DFT results

When the Ag (100) [Fm-3m]/La2O2Te (101) [I4/mmm] interface, coincidence cell 3 is calculated with r2SCAN+rVV10, the closest atomic contact across the interface is 2.60 Å and the interface dipole potential is 2.03 eV. When MgZn2WN4 (I-42m) is calculated with r2SCAN meta-GGA (remark: doubtful), the harmonic average of the effective mass of holes over crystal directions is 0.880 m_0. When chalcopyrite InAlAs2 (I-42d, no. 122) is calculated with HSE06 + SOC, the intrinsic electrical conductivity in the a direction divided by the relaxation time at 900 K is 0.00023 ×10¹⁸ per Ω m s and the intrinsic electrical conductivity in the c direction divided by the relaxation time at 900 K is 0.00023 ×10¹⁸ per Ω m s. We ran r2SCAN+rVV10 on Hg2NpO4 (P-1) and found that its maximum local magnetic moment is 0.98 μB, its magnetisation μ0M is 0.00 T and its energy gain of the FM state over the most stable alternative spin configuration is -8 meV per magnetic atom. We ran HSE06 hybrid DFT on W2IrCuAl2 (F222, no. 22) and found that its E_form is -0.11 eV per atom. When MgZr5P6 (C2/m, no. 12) is calculated with r2SCAN meta-GGA, the interband contribution to ε2 at 3 eV is 12 and the interband contribution to ε2 at 5 eV is 10. We ran r2SCAN + SOC on TbPdAs (Pnma, no. 62) (remark: The undoped crystal's own electrons and holes change the coefficient by 10 μV/K or more up to 10¹⁹ per cm³ at 300 K, up to 10²⁰ at 600 K and up to 10²⁰ at 900 K, and the second set's often at heavier doping and lower temperature too. Those values, of which some even have their sign reversed, hang on the overlap, and on giving electrons and holes the same relaxation time. r2SCAN can close a real gap. In the DFT code and without spin-orbit coupling, HSE06 gives these bands no gap) and found that its intrinsic electrical conductivity in the c direction divided by the relaxation time at 300 K is 2.7 ×10¹⁸ per Ω m s, its intrinsic electrical conductivity in the c direction divided by the relaxation time at 600 K is 6.6 ×10¹⁸ per Ω m s and its intrinsic electrical conductivity in the c direction divided by the relaxation time at 900 K is 11 ×10¹⁸ per Ω m s. When Gd2AuAl6Si4 (R-3m, no. 166) is calculated with r2SCAN meta-GGA, the dNN(Al–Si) is 2.50 Å, the dNN(Au–Al) is 2.55 Å and the dNN(Gd–Si) is 2.98 Å. We ran r2SCAN meta-GGA on CaMgAuIn (Cmc21, no. 36) and found that its spectral width of the hyperbolic regime is 0.00 eV and its interband ε2 averaged over 800–2500 nm is 33. We ran r2SCAN meta-GGA on TiV2Ge (P42/mmc, no. 131) and found that its shear modulus μ is 71 GPa and its E is 179 GPa. We ran r2SCAN+U on Ni2Fe3V(PO4)6 (R3, no. 146) and found that its hull distance is 30 meV/atom and its density is 3.53 g/cc. When Ta3Pb (I-42m, no. 121) ((110) biaxial strain, ε = -4.5%) is calculated with HSE06 hybrid DFT, the near-Fermi-level density of states (DOS, window half-width ≈ 0.4 eV) is 0.516 states/eV per atom, the E_strain is 56.53 meV/atom and the direction-averaged in-plane stress σip (positive for tension) is -7.282 GPa. We ran GGA-PBEsol on Fe8B3C (P422, no. 89) and found that its elastic stiffness c13 is 147.8 GPa, its elastic stiffness c33 is 402.7 GPa, its elastic stiffness c44 is 144.2 GPa, its maximum site-projected spin moment is 1.723 μB, its Voigt-Reuss-Hill Poisson ratio ν_VRH is 0.260 and its polycrystalline longitudinal sound velocity is 7.510 km s⁻¹. When TmBi2O4Br (P4/mmm) is calculated with HSE06 hybrid DFT, the volume is 17.2 Å^3/atom. Experiment gives it a volume of 16.95 Å³/atom (diffraction). When Sr3MgSi2O8 (P-3m1, no. 164) is calculated with r2SCAN meta-GGA, the shear modulus μ is 69.9 GPa, the E is 173 GPa, the negative ratio of transverse to axial strain is 0.24, the density is 4.40 g/cc, the K is 110 GPa and the A^U is 0.35. We ran r2SCAN meta-GGA on BaPt3AuGa (P-6m2, no. 187) and found that its electric field gradient (EFG) Vzz at barium nuclei is 7.39 ×10²¹ V/m², its ηQ(Ba) is 0.00, its magnitude of CQ(Ba) is 42.2 MHz, its highest-frequency Ba NQR line is 21.1 MHz, its electric field gradient (EFG) Vzz at gallium nuclei is -9.93 ×10²¹ V/m² and its ηQ(Ga) is 0.00. We ran HISS on Ga3SbNAs3 (Pmm2, no. 25) and found that its volume is 21.1 Å^3/atom. We ran r2SCAN meta-GGA on Y2Ir3Zn (R-3m, no. 166) and found that its mean Bader atomic volume of yttrium is 14.3 Å3, its mean Bader atomic volume of iridium is 21.8 Å3 and its mean Bader atomic volume of zinc is 12.3 Å3. We ran HSE06 hybrid DFT on LaNi2Si2 (I4/mmm, no. 139) and found that its volume is 16.2 Å^3/atom. We ran r2SCAN shifted to the HSE06 gap on BaMg2N2 (I4/mmm) and found that its calculated offset of the absorption onset above the band gap is 0.41 eV, its direct optical absorption onset E_onset at 10 μm⁻¹ is 3.75 eV, its direct absorption coefficient at 589 nm is 0.00 per μm and its limiting efficiency of a 0.5-micrometre-thick solar cell based on the direct absorption spectrum is 5.2 %. When Ca4ZnCu5Al2 (Amm2, no. 38) is calculated with PET-MAD-S 1.6 (machine-learned potential), the G_VRH is 28.38 GPa, the Young's modulus E in the Hill approximation is 73.23 GPa, the Γ-point frequency of the computational cell's topmost phonon branch is 259.1 cm⁻¹, the excess enthalpy over a mechanical mixture of P63/mmc Ca2Zn3Al and P63/mmc Ca2Cu3Al is -1.017 meV/atom, the Voigt-Reuss-Hill Poisson ratio ν_VRH is 0.290 and the polycrystalline longitudinal sound velocity is 4.616 km s⁻¹. We ran HSE06@PBE on vacancy-ordered double perovskite Cs2PtCl6 (Fm-3m, no. 225) (at 3 GPa) and found that its calculated bandgap is 3.05 eV. In experiments on Cs2PtCl6 (Fm-3m) at ambient pressure, the optical gap is 2.16 eV (powder). When TaTe2 (R3m, no. 160) is calculated with HSE06 hybrid DFT, the calculated min. direct gap is 0.36 eV. We ran rVV10 on TaPt4Se8Te2 (P3m1, no. 156) and found that its E_form is -0.35 eV per atom. When the Y_i defect in RbYS2 (R-3m, no. 166) (defect formation energy minimized over growth conditions) is calculated with r2SCAN+rVV10 with HSE06 band edges (remark: further charges may be stable), the defect formation energy at the valence band maximum (q = +3) is -3.28 eV, the defect formation energy at the valence band maximum (q = +2) is -1.07 eV, the defect formation energy at the valence band maximum (q = +1) is 1.70 eV, the defect formation energy at the valence band maximum (q = 0) is 4.47 eV and the defect formation energy at the valence band maximum (q = -1) is 8.00 eV. We ran r2SCAN+rVV10 and r2SCAN on ScPS4 (P-1, no. 2) and found that its ν of the strongest IR band is 599 cm⁻¹, its integrated intensity of the strongest infrared absorption band is 464 km/mol, its infrared intensity sum is 2347 km/mol and its maximum polar-mode LO frequency ωLO is 628 cm⁻¹. When Si on S's site in Ga2SiS (I-42d) is calculated with r2SCAN with HSE06 band edges, the relaxation energy for electron capture in charge state -1 is 0.21 eV, the average phonon energy ⟨ħω⟩ for electron trapping at a defect of charge -1 is 31 meV and the Huang–Rhys factor S (lower bound, electron capture, q = -1) is 6.6. We ran r2SCAN meta-GGA on La2Cu2O2TeS (P4mm, no. 99) and found that its average phonon frequency of the La atoms is 133 cm⁻¹, its average phonon frequency of the Cu atoms is 87 cm⁻¹, its average phonon frequency of the O atoms is 370 cm⁻¹, its average phonon frequency of the Te atoms is 109 cm⁻¹ and its average phonon frequency of the S atoms is 211 cm⁻¹. We ran r2SCAN+rVV10 on P63/mmc Zr(0001) on F-43m InP(111)A, fit 3 (remark: this method failed a lab check: work of separation) and found that its work of separation (WoS) is 2.94 J/m^2. We ran HSE06 hybrid DFT on a neutral Zn-on-Pd antisite in Sr2PdZn (R3m) (28-atom cell, from the pure elements) (remark: doubtful: it includes the strain energy of another functional's geometry) and found that its defect formation energy is 1.47 eV. We ran r2SCAN with HSE06's shift on a-(In2O3)0.44(ZnO)0.507(Ga2O3)0.052 (remark: a learned potential made the glass) and found that its n at 633 nm is 2.125. When half-Heusler TaRuSb(111) surface (outermost layer Ta, subsurface Ru, from the bulk band edges) is calculated with r2SCAN meta-GGA, the conduction band minimum below the vacuum level is 3.28 eV.